- 4H-carborundum (P6₃mc, #186), Si-site vacancy adjacent to a P-on-C substitution (VSi–PC): hybrid DFT (HSE06) (remark: P_C–v_Si(0) can rearrange into a lower defect; P_C–v_Si can rearrange into a lower defect; shallow levels aren't counted) highest stable charge state q_max 0 e
- CaI₈Na₃Tl₃ (R3̄m, #166): r2SCAN+rVV10 one-dimensional r.m.s. amplitude of vibration of sodium atoms at 0 K 0.080 Å, one-dimensional r.m.s. amplitude of vibration of thallium atoms at 0 K 0.049 Å, one-dimensional r.m.s. amplitude of vibration of calcium atoms at 0 K 0.060 Å, one-dimensional r.m.s. amplitude of vibration of iodine atoms at 0 K 0.051 Å
- AgBa₂O₆Pt (I4/m, #87): hybrid DFT (HSE06) calculated energy gap 0.43 eV
- hambergite (BBe₂HO₄), conduction electrons: HSE06+SOC peak thermoelectric power factor per relaxation time at 300 K 3.2 ×10¹⁰ W/(m K² s), peak thermoelectric power factor per relaxation time at 900 K 18 ×10¹⁰ W/(m K² s)
- AlCrF₆ (P3̄1c, #163): r2SCAN+U minimum Al–F interatomic distance 1.81 Å, minimum Cr–F interatomic distance 1.92 Å
- CaCuIn₄ (Cmcm, #63): DFT (r2SCAN) colour parameter L* 88, a* (CIELAB colour) 1, color parameter b* 1, C* value in CIELAB color space 1
- magnesium dititanate (P2₁, #4): DFT (r2SCAN) (remark: signs depend on the cell's orientation) piezoelectric modulus e14 0.08 C m⁻², piezoelectric modulus e16 -0.21 C m⁻², piezoelectric modulus e21 0.07 C m⁻², piezoelectric modulus e22 -0.25 C m⁻², piezoelectric modulus e23 -0.14 C m⁻², piezoelectric modulus e25 -0.10 C m⁻²
- Cl₆CsInNb (C2/c, #15): r2SCAN+rVV10 shifted to the HSE06 gap calculated onset energy in excess of the band gap E_g 0.10 eV, direct absorption onset at α = 10 μm⁻¹ 2.88 eV, direct absorption coefficient at 589 nm 0.00 per μm, ideal solar cell efficiency for a 0.5 μm thick absorber with direct absorption only 13.9 %
- Eu2PI (R-3m): r2SCAN+U average on-site plus induced spin moment μ_s per Eu 6.97 μ_B
- Cu₂RuY₈ (C2/m, #12): DFT (r2SCAN) 4d-projected local density of states at the Fermi level per eV per yttrium atom 0.66, 4d-projected local density of states at the Fermi level per eV per ruthenium atom 0.19, 3d-projected local density of states at the Fermi level per eV per copper atom 0.072
- F₈Fe₂Zr (C2/m, #12): r2SCAN+U E_above_hull 70 meV atom⁻¹, ρ_calc 4.01 g/cm3
- FeGe₄Mn₃ (R3, #146), double counting: fixed, bands: pbesol, kelvin: 600: PBEsol+DMFT at 600 K with a fixed double counting relative DMFT spectral weight of the magnetic ions at the poorer gap edge (taken as 0 for no gap or a gap set by a wide band) 0.00 %, average long-lived magnetic moment of the Mn atoms from DMFT 1.91 μ_B
- Er2Mn2O7 (Fd-3m): r2SCAN+U number of electrons in occupied 5d states per Er atom 1.1, centroid of the occupied Er 5d PDOS (E_VBM = 0) -2.99 eV, number of electrons in occupied 3d states per Mn atom 4.7, centroid of the occupied Mn 3d PDOS (E_VBM = 0) -3.62 eV, number of electrons in occupied 2p states per O atom 4.9, centroid of the occupied O 2p PDOS (E_VBM = 0) -2.40 eV
- K₂S₄Te (C2/m, #12): r2SCAN+rVV10 number of electrons in occupied 3p states per K atom 6.0, centroid of the occupied K 3p PDOS (E_VBM = 0) -13.53 eV, number of electrons in occupied 5s states per Te atom 1.9, centroid of the occupied Te 5s PDOS (E_VBM = 0) -10.55 eV, number of electrons in occupied 5p states per Te atom 3.7, centroid of the occupied Te 5p PDOS (E_VBM = 0) -2.81 eV
- Cl₄CuGa (I4̄, #82), +2% biaxial strain in (001), no Poisson relaxation: DD-r2SCANH calculated E_g^dir 5.691 eV
- scandium monoantimonide (P6₃/mmc, #194): DFT (LDA) V/N 29.3 A^3/atom; vs experiment: ScSb (Fm-3m): volume = 25.05 Å³/atom (diffraction)
- AlGa₄PSb₄ (Imm2, #44): r2SCAN+SOC calculated energy gap 0.29 eV
- largely disordered MgSc/amorphous HfO₂ gate stack, with 4.5 interfacial O atoms per nm²: DFT (r2SCAN) (remark: a learned potential made the glass; this method failed its lab check) effective work function 3.313 eV
- Cs2K2CdP2 (R-3m): hybrid DFT (HSE06) cell parameter a 5.858 Å, c-axis length 29.29 Å
- Li2FeCrO4 (P-1): hybrid DFT (HSE06) maximum absolute site-projected moment within Fe spheres 4.02 μ_B, maximum absolute site-projected moment within Cr spheres 2.46 μ_B, maximum absolute site-projected moment within O spheres 0.21 μ_B
- BaCFO₃Rb (P6̄m2, #187): SevenNet-0+D3(BJ) (machine-learned potential) frequency of the lowest Γ-point optical mode (negative values denote imaginary frequencies) 24.41 cm^-1
- C₃BiH₉ (P1̄, #2): r2SCAN+rVV10 shifted to the HSE06 gap refractive index in the long-wavelength limit 1.83, ion-clamped dielectric constant 3.37, refractive index at 589 nm 1.89, long-wavelength birefringence 0.056, birefringence (λ = 589 nm) 0.070, constringence 21
- Br₂ClNbO (C2, #5), uniaxial ε_[100] = -2.4%, ε_⊥ = 0: rVV10 frequency of the lowest Γ-point optical mode (negative values denote imaginary frequencies) 42.73 cm^-1
- Hf₂Pt₄Sb₄Zr (I4̄2m, #121), O-on-Sb substitution (OSb), 4c (0, 0.5, 0): r2SCAN with HSE06 band edges (remark: further charges may be stable) trap level E_t − E_v (0/1-) 0.68 eV, trap depth E_c − E_t (0/1-) 0.79 eV, trap level E_t − E_v (1-/2-) 1.11 eV, trap depth E_c − E_t (1-/2-) 0.35 eV